Simulation summary

Calculations on a scandium substitutional on zirconium (ScZr) (site 1 of 2) in a sheet of HfZr2TaS8 (1 out of 4) with DFT-PBE yield an E_vac − EF of 5.42 eV.

Calculations on ordered Hg0.5Zn0.5S [P3m1] with DFT-PBE yield an arithmetic mean of the Voigt and Reuss shear moduli of 21.51 GPa, a modulus of elasticity (Hill average) of 57.41 GPa, a single-crystal elastic constant C11 of 81.94 GPa and a single-crystal elastic constant C12 of 43.22 GPa.

With DFT-PBEsol, we obtain for TiW3Al2C2 [P3m1] a lowest ω_opt(Γ) (< 0 if imaginary) of 65.16 cm^-1, a phonon-limited basal-plane resistivity at 300 K of 20.60 μΩ·cm, a c-axis electron-phonon resistivity at 300 K of 162.2 μΩ·cm, an electron-phonon coupling parameter of 0.384 and a mean free path le of conduction electrons at 300 K of 5.920 nm.

With r²SCAN+rVV10, we obtain for Pb5Po3Se2 [R-3m] a total magnetic moment per atom of 0.00 μ_B/atom.

Calculations on D022 TiAl3 [I4/mmm] with DFT-PBEsol yield a ρλ figure of merit for basal-plane transport of 14.04 10⁻¹⁶ Ω m² and a ρλ product along [001] of 14.76 10⁻¹⁶ Ω m².

With B3LYP, we obtain for wurtzite ZnSe [P6_3mc] a calculated band-gap energy of 2.81 eV. When it is measured, the band gap is 2.8 eV (wurtzite, 0 K, direct).

Calculations on OsTe2 [Pa-3] with revPBE (remark: doubtful) yield an electronic density of states near the Fermi level (within about 0.4 eV) of 0.097 states/eV per atom.

With DFT-PBEsol, we obtain for YNiBC [P4/nmm] an electronic density of states near the Fermi level (within about 0.2 eV) of 0.193 states/eV per atom.

Calculations on ordered InP0.75Sb0.25 [P-43m] with DFT-PBEsol (remark: without LO-TO splitting) yield a highest-frequency Γ mode without LO–TO splitting of 296 cm^-1.

Calculations on La3Pt5Si [P-62m] with DFT-r2SCAN yield a total magnetic moment per atom of 0.00 μ_B/atom.

With r²SCAN+rVV10, we obtain for RbBr2Cl [Pnma] a ρ_calc of 3.68 g cm⁻³, an energy above the convex hull of competing phases of -12 meV per atom and a cohesive energy of 2.47 eV/atom.

Calculations on Cs4BaI6 [Immm] with r²SCAN+rVV10 yield an atomic volume of 48.1 A^3/atom.

Calculations on Cs2Cd2W3O12 [R3] with r²SCAN, of the electrons alone, at long wavelengths yield an index of refraction of 1.562 and a birefringence magnitude of 0.006.

With DFT-HSE06, we obtain for SrNb2O6 [P63/mcm] a calculated band-gap energy of 5.23 eV. In experiments on SrNb2O6 (P21/c), the band gap is 4.18 eV (powder, UV-vis diffuse reflectance absorption edge).

Calculations on SiH2Br2 [P21/m] with r²SCAN+D4 yield a ρ_calc of 2.51 g cm⁻³ and an energy above the convex hull of competing phases of 1 meV per atom.

With DFT-PBE, we obtain for TaVO5 [P2/m] a formation energy from the elements of -2.47 eV/atom.